Task: estimate the r²SCAN result for tetragonal La3MgIn12 (P4/mmm).
Answer: bulk elastic modulus 52 GPa

Q: What does r²SCAN give for tetragonal YZr2Pd9 (P4/mmm)?
A: The bulk elastic modulus is 168 GPa.

Task: estimate the LDA result for perovskite YTiO3 (Pnma).
Answer: bulk elastic modulus 214 GPa
Measurements on it find a bulk modulus of 163 GPa (orthorhombic perovskite (GdFeO3 type), 295 K, synchrotron powder XRD in diamond-anvil cell).

Task: estimate the r²SCAN result for monoclinic BiGaCr2S6 (P2_1/m).
Answer: bulk elastic modulus 51 GPa

Task: estimate the r²SCAN result for ScZnGa (P63/mmc).
Answer: bulk elastic modulus 91 GPa

Task: estimate the r²SCAN result for cubic Sr2ErReO6 (Fm-3m).
Answer: bulk elastic modulus 163 GPa

Q: What does PBEsol give for orthorhombic SrCaAuAl (Amm2)?
A: The bulk elastic modulus is 35 GPa.

Q: What does r²SCAN give for Mg3GeN (Pm-3m)?
A: The bulk elastic modulus is 87 GPa.

Q: What does r²SCAN give for AgGaGeSiP4 (I-4)?
A: The bulk elastic modulus is 89 GPa.

Q: What does r²SCAN give for HfTaB2 (Amm2)?
A: The bulk elastic modulus is 245 GPa.

Q: What does r²SCAN give for cubic CoS2 (Pa-3)?
A: The bulk elastic modulus is 116 GPa.
Experiment gives it a bulk modulus of 94 GPa (X-ray diffraction in a diamond anvil cell).

Q: What does r²SCAN give for tetragonal Sc5RhPt4 (P4/mmm)?
A: The bulk elastic modulus is 151 GPa.

Q: What does r²SCAN give for TaNi2P2 (P-3m1)?
A: The bulk elastic modulus is 203 GPa.

Q: What does r²SCAN give for orthorhombic ordered Hg0.5Zn0.5S (Pmc2_1)?
A: The bulk elastic modulus is 67 GPa.

Q: What does PBEsol give for Pt3Bi2S2 (I213)?
A: The bulk elastic modulus is 82 GPa.

Q: What does r²SCAN give for tetragonal MgMo4Ir5 (P4/mmm)?
A: The bulk elastic modulus is 272 GPa.

Task: estimate the PET-OMat-S (machine-learned potential) result for hexagonal YZn3Al2 (P6/mmm).
Answer: bulk elastic modulus 74 GPa

Task: estimate the r2SCAN+U result for triclinic CaLa2CrO6 (P-1).
Answer: bulk elastic modulus 145 GPa

Q: What does r²SCAN give for monoclinic SrDy3Si4 (P2_1/m)?
A: The bulk elastic modulus is 80 GPa.

Task: estimate the r²SCAN result for Hf6ZnGa (P4/mmm).
Answer: bulk elastic modulus 112 GPa

Q: What does PET-OMAD-S (machine-learned potential) give for hexagonal NaScSe2 (P6_3/mmc)?
A: The bulk elastic modulus is 46 GPa.

Task: estimate the r²SCAN result for HfVSi (P4/nmm).
Answer: bulk elastic modulus 171 GPa

Task: estimate the r2SCAN+rVV10 result for trigonal CsY2Zr2NbN6 (P-3m1).
Answer: bulk elastic modulus 167 GPa

Task: estimate the r2SCAN+U result for trigonal Mn4Ta2O9 (P-3c1).
Answer: bulk elastic modulus 159 GPa
Experiment gives it a bulk modulus of 153.3 GPa (powder, high-pressure synchrotron XRD).

Q: What does r²SCAN give for tetragonal Co2WSi3 (P-4m2)?
A: The bulk elastic modulus is 217 GPa.

Q: What does rVV10 give for rhombohedral CaAgSeCl (R-3m)?
A: The bulk elastic modulus is 36 GPa.

Task: estimate the r²SCAN result for rhombohedral Sc4NiCu2Ag (R-3m).
Answer: bulk elastic modulus 99 GPa

Task: estimate the r²SCAN result for CsRbZnH4 (Cmcm).
Answer: bulk elastic modulus 16 GPa

Task: estimate the PBEsol result for monoclinic Cd4TaNbN6 (C2).
Answer: bulk elastic modulus 128 GPa

Task: estimate the BEEF-vdW result for trigonal InAlPSb (P3m1) (in the unit cell of InGaPSb).
Answer: bulk elastic modulus 50 GPa

Q: What does PBEsol give for rhombohedral V5Cr3 (R32)?
A: The bulk elastic modulus is 222 GPa.

Q: What does PBEsol give for tetragonal MgCd4STe4 (I-4m2)?
A: The bulk elastic modulus is 43 GPa.